Calculated properties

Calculations on C13H12N2O2 (space group P-1) (+2.4% biaxial strain parallel to (001)) with rVV10 yield a volume per atom of 9.4 Å3/atom. In experiments on unstrained C13H12N2O2 (P-1), the volume is 10.06 Å³/atom (298 K, diffraction). With BEEF-vdW, we obtain for Mo2W3Nb3 (space group Cmm2) a calculated energy band gap of 0.00 eV. Calculations on ScZr5 (space group Cmmm) with r²SCAN yield an imaginary part of the interband dielectric function at 3 eV of 15 and an imaginary part of the interband dielectric function at 5 eV of 6.3. With r2SCAN+rVV10, we obtain for KCuPu2Te4 (space group Cmcm) an energy separation to the next valence band of the same spin of 0.15 eV. Calculations on LuScO3 (space group P63cm) with r²SCAN yield an a-axis lattice thermal conductivity at room temperature (r2SCAN, phonon BTE) of 9.50 W/(m K), a b-axis κl at room temperature obtained by solving the BTE with the r²SCAN functional of 9.50 W/(m K), a κph ∥ c (300 K, BTE, r2SCAN) of 8.13 W/(m K), a thermal-conductivity-weighted median phonon mean free path at room temperature from r2SCAN BTE calculations of 73.0 nm, a κL (avg., isotopically pure, 300 K, r2SCAN-BTE) of 9.09 W/(m K) and a fractional four-phonon contribution to the inverse lifetime of heat-carrying phonons at room temperature from Boltzmann transport theory at the r2SCAN level of 6.4 %. Measurements on LuScO3 (cubic sesquioxide, Ia-3) find a thermal conductivity of 3.9 W/(m K) (single crystal, undoped). Calculations on SnHf2C (space group R3m) with HSE yield a calculated energy band gap of 0.00 eV. Calculations on LiTl3Ce2Se6 (space group C2/m) with r2SCAN+rVV10 yield an energy above the ground-state hull of 24 meV atom⁻¹, a cohesive energy of 4.08 eV atom⁻¹, a calculated density of 6.67 g cm⁻³ and a formation energy E_f calculated with spin–orbit coupling (SOC) of -1.254 eV atom⁻¹. With r²SCAN, we obtain for Ir-193 Moessbauer spectrometry of Au2Ir4B3 (space group Amm2) an average isomer shift relative to Ir metal of -0.65 mm/s. With RPA@r2SCAN, we obtain for Zn2PdTi (space group F-43m) a ΔHf of -0.42 eV atom⁻¹. With r2SCAN+rVV10, we obtain for the (201) facet of SeO2 (space group P42/mbc) a surface ionization potential of 7.81 eV. With r²SCAN, we obtain for Sc4GaSbN (space group Cmcm) a saturation magnetic polarisation Js of 0.068 T and a degree of spin polarisation at the Fermi energy of 37 %. Calculations on Cu2K3O4 (space group Cmcm) (at a temperature of 300 K) with r²SCAN yield an a-axis lattice thermal conductivity of a single 100 nm grain of 2.0 W/(m K), an intragranular κ_lat along the b axis (grain size 100 nm) of 1.4 W/(m K) and a κL along c in a single 100 nm grain of 3.2 W/(m K). Calculations on CaMg14MnO16 (space group P4/mmm) with r2SCAN+U yield a magnetic moment per atom of 0.00 μB per atom. With r²SCAN, we obtain for In2IrSc (space group Cmcm) a calculated SOC-corrected band gap of 0.00 eV. With r2SCAN+rVV10, we obtain for amorphous La60Zr40 oxide (remark: a learned potential made the glass; this method failed its lab check; its conductivities tend to be low) a κAF at 100 K of 0.434 W/(m K), a κAF at 150 K of 0.584 W/(m K), a κAF at 200 K of 0.686 W/(m K), a κAF at 250 K of 0.754 W/(m K), a κAF at 400 K of 0.853 W/(m K) and a κAF at 500 K of 0.881 W/(m K). Calculations on Al4PtCo2 (space group Imm2) with GGA-PBEsol yield a calculated density of 7.574 g cm⁻³, a mean nearest-neighbor separation of 2.466 angstrom, a lattice parameter a of 2.789 angstrom, a unit cell dimension b of 3.543 angstrom, a c of 18.68 angstrom and a mean bond length between the Al site and its 12 nearest neighbours of 2.668 angstrom. Calculations on UThNa2N4 (space group P2/m) with r²SCAN yield an energy above the ground-state hull of 0.0 meV atom⁻¹, a cohesive energy of 5.33 eV atom⁻¹, a calculated density of 7.54 g cm⁻³ and a formation energy E_f calculated with spin–orbit coupling (SOC) of -1.268 eV atom⁻¹. With PET-OMAD-S (machine-learned potential), we obtain for ScIn2Te2S2 (space group Cm) a lowest zone-center optical phonon frequency (negative if imaginary) of 31.02 cm-1. With r²SCAN, we obtain for Cu3Pt4 (space group R3) a C_abs/V of a small sphere in water (400–700 nm) of 14 μm²/μm³ and a C_abs/V of a small sphere in water (700–1350 nm) of 2.6 μm²/μm³. With r2SCAN+U, we obtain for Mn3O5(OH) (space group Cm) a Vzz at the H nucleus of 3.58 ×10²¹ V/m², a quadrupole asymmetry parameter for hydrogen of 0.03, an abs(CQ) for H of 0.247 MHz and a frequency of the uppermost H NQR line of 0.187 MHz. Calculations on MgHf4Ir5 (space group P4/mmm) with r²SCAN yield a Bader partial charge averaged over Mg sites of 1.61 e, a Bader partial charge averaged over Hf sites of 1.79 e and a Bader partial charge averaged over Ir sites of -1.76 e. Calculations on Na3Ce2YSe6 (space group C2/m) with r2SCAN+rVV10 yield a ΔHf of -1.96 eV atom⁻¹. Calculations on the (110) facet of Al5O9B (space group Cmc21) (outermost layer B, subsurface O) with r²SCAN yield an outward displacement of the outermost B atoms relative to the slab centre of -0.29 angstrom. Calculations on TiMg5 (space group Pmma) with r²SCAN yield a Fermi-level DOS projected onto Ti 3d orbitals (per eV per Ti atom) of 0.96. With r2SCAN+rVV10, we obtain for NbCu2CsTe4 (space group Pna21) an electron effective mass along [001] of 1.0 m₀, an effective mass of electrons along the crystallographic b axis of 5.2 m₀ and a me* along a of 5.4 m₀. Calculations on Y2BiH3 (space group C2/m) with r2SCAN shifted to the HSE06 gap with spin–orbit coupling yield a refractive index at 589 nm in a direction 13° from the a axis of 3.33, a refractive index at 589 nm for light polarized along b of 3.11 and a principal index of refraction at λ = 589 nm with vibration direction 11° from c of 4.13. With r²SCAN, we obtain for SnNiDy (space group P-62m) a maximum ρλ over the transport axes of 38.4 ×10⁻¹⁶ Ω m². With rVV10, we obtain for an atomically thin sheet of Ta2PtSe6 (space group C2/m) (1 layer thick) a cleaving energy of 0.44 J/m². Calculations on Sc6S5 (space group C2/m) with r²SCAN yield a volume per atom of 18.7 Å3/atom. Calculations on ZnNiCr4S8 (space group F-43m) with r²SCAN (remark: elastically unstable) yield a calculated density of 3.99 g cm⁻³. With r2SCAN+rVV10, we obtain for the (001) facet of CuLi2Cs3SeS2 (space group Pmmn) a surface ionization potential (semilocal DFT) of 1.16 eV and a surface semi-local DFT electron affinity (EA) of -0.42 eV. With r2SCAN+rVV10, we obtain for PtF6 (space group Pnma) a maximum ρλ over the transport axes of 58.4 ×10⁻¹⁶ Ω m² and a degree of spin polarization of the current of -100 %.